DFT results

Compound; Space group; Case; Theory; Remark; Result; expt.
BaNi5P3; Cmcm; -; r²SCAN; -; "CIELAB lightness L* 78; CIELAB red-green coordinate a* -2; b* 13; C* value in CIELAB color space 13"; -
Ga7S10; R32; -; r²SCAN; -; "dominant Raman mode frequency 342 cm⁻¹; percentage of the total Raman spectral area in the strongest line 14; scattering efficiency of the strongest Raman line 350 ×10⁻⁹ per cm per sr; Raman scattering efficiency integrated over the whole spectrum 2500 ×10⁻⁹ per cm per sr; average electronic contribution to the dielectric constant 5.23"; -
Zr3PtCu2Al3; P-62m; -; r²SCAN; -; bulk resistivity times mean free path along the axis where the product is largest 37.9 ×10⁻¹⁶ Ω m²; -
Ca3InSn2; P4/mmm; -; r²SCAN; -; "electron occupation of the 5p subshell per tin atom 3.5; centroid of the occupied Sn 5p PDOS (E_F = 0) -2.01 eV"; -
Ba2Zn2As2O; P63/mmc; -; r²SCAN; -; "ΔE_hull 0.0 meV/atom; E_coh 3.63 eV per atom; D_calc 5.82 g/cm3"; -
Ca2In2S5; P-3m1; p-type carriers; HSE06+SOC; -; "thermopower at 300 K for a doping level of 1e+18 cm⁻³ 527 μV/K; thermopower at 300 K for a doping level of 1e+19 cm⁻³ 331 μV/K; thermopower at 300 K for a doping level of 1e+20 cm⁻³ 161 μV/K; thermopower at 300 K for a doping level of 1e+21 cm⁻³ 33 μV/K"; -
Fe14IrGa; Cmmm; -; r²SCAN; -; "average QTAIM charge of Fe 0.09 e; average QTAIM charge of Ir -1.24 e; average QTAIM charge of Ga -0.02 e"; -
tetragonal YOF; -; -; GW (G₀W₀@r2SCAN); -; "theoretical minimum direct energy gap 7.62 eV; Z factor at the valence band edge 0.79; Z factor at the conduction band edge 0.86; theoretical SOC-corrected band gap 7.35 eV; theoretical spin-orbit-corrected direct band-gap energy 7.60 eV"; YOF (R-3m): band gap 7.2 eV (powder)
KV4O8(110) slab; I4/m; -; r²SCAN; -; surface formation energy 0.69 J m⁻²; -
RbPb2IO6; P21/c; -; r²SCAN; -; "valence-band hole effective mass at an angle of 6° to a 1.4 m_0; hole effective mass along b 4.3 m_0; hole effective mass at 6° from the normal to the ab plane 4.6 m_0"; -
Sc4Ru3Co; I4/mmm; C_i^{×}, cell size N_atoms = 32; r²SCAN; doubtful; average DOS within approximately ±0.4 eV of the Fermi level 0.619 states/eV per atom; -
Eu(TeO3)Br; Pnma; -; r²SCAN; -; "Eu-projected spin moment magnitude from a calculation with spin-orbit coupling 5.91 Bohr magnetons; net μ_spin (SOC) 5.98 μB per formula unit"; -
Zn2SnSe4; P-42m; -; r2SCAN+rVV10; -; "elastic modulus c11 65.6 GPa; elastic modulus c12 31.2 GPa; elastic modulus c13 39.3 GPa; elastic modulus c33 68.1 GPa; elastic modulus c44 38.7 GPa; elastic modulus c66 31.5 GPa"; -
I-43d Sc4C3(100) on P43212 ZnP2(001); -; -; r2SCAN+rVV10; -; minimum interfacial distance 1.75 Å; -
HfTi3Nb2Sb2; Pmm2; -; GGA-PBEsol; -; magnetic moment 0.00 μB/atom; -
AuLiCuPSe4; I-4; +1.5% uniaxial strain along [001]; GGA-PBEsol; -; "strain energy per atom 0.418 meV/atom; σ (uniaxial, tension positive) 0.422 GPa"; -
Y6Sb2Te3S; C2/m; -; r2SCAN+rVV10; -; "elastic modulus c44 73.5 GPa; elastic modulus c55 32.8 GPa; elastic modulus c66 27.9 GPa; elastic modulus c15 16.6 GPa; elastic modulus c25 -9.1 GPa; elastic modulus c35 -7.5 GPa"; -
C2H7ClN4S; P21/c; -; r2SCAN+rVV10; -; "electron occupation of the 2p subshell per carbon atom 1.8; carbon 2p band centre (filled states only, valence band top at zero) -6.72 eV; electron occupation of the 1s subshell per hydrogen atom 0.5; hydrogen 1s band centre (filled states only, valence band top at zero) -8.26 eV; electron occupation of the 2p subshell per nitrogen atom 3.8; nitrogen 2p band centre (filled states only, valence band top at zero) -6.09 eV"; -
CuMg30ZnO32; P4/mmm; -; r²SCAN; -; "NN Mg–O separation 2.01 Å; NN Cu–O separation 2.07 Å; NN Zn–O separation 2.13 Å"; -
α′-AlH3; -; -; HSE; -; "high-frequency dielectric constant 3.56; index of refraction (n) 1.89; birefringence Δn 0.026; electronic zero-frequency reflectivity R(0) 0.094; electronic polarizability 4.29 Å³ per formula unit"; -
C11H10Cl2N4OZn; Fdd2; -; r2SCAN and r2SCAN+rVV10; -; "index of refraction for a-polarized light 1.698; refractive index for light polarized along the b axis 1.633; index of refraction for c-polarized light 1.633"; -
TaNb2; Cmmm; -; r²SCAN; -; "distance between nearest niobium atoms 2.83 Å; NN Ta–Nb separation 2.85 Å"; -
In5ON4; P-3m1; -; r²SCAN; -; magnetic moment 0.00 μB/atom; -
SnGeC3Si; Cm; -; GGA-PBEsol; -; average DOS within approximately ±0.4 eV of the Fermi level 0.056 states/eV per atom; -
skutterudite BaRu4Sb12(211) slab; -; terminated by Sb over Sb and Sb; r²SCAN; -; work function 4.77 eV; -
Cs5BiO4F2; Amm2; -; r2SCAN+rVV10; -; "⟨V_Bader⟩(Cs) 35.9 Å3; ⟨V_Bader⟩(Bi) 19.2 Å3; ⟨V_Bader⟩(O) 19.8 Å3; ⟨V_Bader⟩(F) 18.0 Å3"; -
melt-quenched amorphous B3C2 (ρ = 1.830 g/cm³); -; -; r2SCAN+rVV10; a learned potential made the glass; scalar pressure P -6.7 GPa; -
Sc5GeS5; C2/m; N_S (site 2 of 3), sublattice concentration 1/20; HSE; -; average DOS within approximately ±0.4 eV of the Fermi level 0.161 states/eV per atom; -
Ba2Ga3Si; Fmmm; -; r²SCAN; -; "plasma frequency ω_p 1.79 eV; Fermi-surface rms average of v_F 2.90 ×10⁵ m/s; resistivity–mean free path product (ρλ) 48.5 ×10⁻¹⁶ Ω m²; minimum unscreened plasma frequency 1.38 eV; ħω_p (max) 2.04 eV; resistivity × MFP along the best axis 40.1 ×10⁻¹⁶ Ω m²"; -
BaLaScZrO6; Pmc21; -; r²SCAN; without LO-TO splitting; highest-frequency Γ mode without LO–TO splitting 760 cm⁻¹; -
half-Heusler TiRhSb; F-43m; -; r²SCAN; -; "Pugh ratio (K/G) 2.50; speed of sound (longitudinal) 5.46 km/s; S-wave velocity V_S 2.79 km/s; average sound velocity 3.13 km/s; T_Debye 349 K; minimum phonon thermal conductivity 0.86 W/m·K"; -
BiVSe2; C2; -; r²SCAN; -; "plasma frequency ω_p 3.79 eV; Fermi-surface rms average of v_F 9.70 ×10⁵ m/s; resistivity–mean free path product (ρλ) 34.1 ×10⁻¹⁶ Ω m²; minimum unscreened plasma frequency 0.57 eV; ħω_p (max) 4.83 eV; resistivity × MFP along the best axis 22.2 ×10⁻¹⁶ Ω m²"; -